Simulation summary

Ni2GeS4 (No. 227) | PBEsol+DMFT | electronic specific heat coefficient C_el/T: 26.159 mJ/(mol K²)
Ba2TiSe4 (No. 139) | r2SCAN+rVV10 | E_above_hull: 44 meV atom⁻¹ | cohesive energy (E_coh): 4.81 eV atom⁻¹ | density of states at the Fermi level: 0.06 per eV per atom | γ_band: 0.98 mJ/(mol K²) | crystal density: 5.29 g/cc
Sr2RhCoSi2 (No. 115), under biaxial strain of +2.4% in the (001) plane | PBEsol+DMFT | electronic specific heat coefficient C_el/T: 10.200 mJ/(mol K²)
Ti2NiZn5 (No. 139), under biaxial strain of -1% in the (110) plane | PBEsol+DMFT | electronic specific heat coefficient C_el/T: 19.256 mJ/(mol K²)
glassy HfO2–ZrO2–Y2O3 (47.8 mol% HfO2, 43.5 mol% ZrO2, 8.7 mol% Y2O3) | r2SCAN+rVV10 (remark: a learned potential made the glass) | vibrational entropy at 300 K: 2.38 k_B per atom | zero point energy E_ZP: 66.6 meV atom⁻¹
NdTaO4 (No. 23) | r2SCAN, quasi-harmonic to first order, at constant pressure, with the electrons' part, if any | r2SCAN-calculated heat capacity Cp at 300 K: 117.0 J/(mol K) [lab value: NdTaO4 (C2/c): heat capacity 121.4 J/(mol K) (powder, 298.15 K, adiabatic calorimetry)]
CaPdPt2B (No. 123) | r²SCAN | E_above_hull: 88 meV atom⁻¹ | cohesive energy (E_coh): 5.43 eV atom⁻¹ | density of states at the Fermi level: 0.45 per eV per atom | γ_band: 5.30 mJ/(mol K²) | crystal density: 11.59 g/cc | energy of formation including the spin-orbit interaction: -0.654 eV atom⁻¹
Sc3RhGaAl2Sn2, (010) film, film thickness ca. 12 Å, Miller–Bravais indices {10-10} in the underlying hexagonal lattice | PBEsol+DMFT | electronic specific heat coefficient C_el/T: 11.817 mJ/(mol K²)
BaPdZrSe3 (No. 11) | r2SCAN+rVV10 | E_above_hull: 22 meV atom⁻¹ | cohesive energy (E_coh): 5.08 eV atom⁻¹ | density of states at the Fermi level: 0.06 per eV per atom | γ_band: 0.78 mJ/(mol K²) | crystal density: 6.49 g/cc
Y6C2PS3 (No. 12) | r²SCAN | E_above_hull: 9 meV atom⁻¹ | cohesive energy (E_coh): 6.09 eV atom⁻¹ | density of states at the Fermi level: 0.16 per eV per atom | γ_band: 4.7 mJ/(mol K²) | crystal density: 4.72 g/cc
RbCl (No. 160) | GGA-PBEsol | S_298.15: 95.10 J/(mol K) [lab value: RbCl (Fm-3m): standard entropy 95.9 J/(mol K) (298.15 K, evaluated compilation)]
Ta3Nb6Pt (No. 11) | r²SCAN | E_above_hull: 33 meV atom⁻¹ | cohesive energy (E_coh): 6.99 eV atom⁻¹ | density of states at the Fermi level: 0.86 per eV per atom | γ_band: 20.2 mJ/(mol K²) | crystal density: 12.16 g/cc | energy of formation including the spin-orbit interaction: -0.176 eV atom⁻¹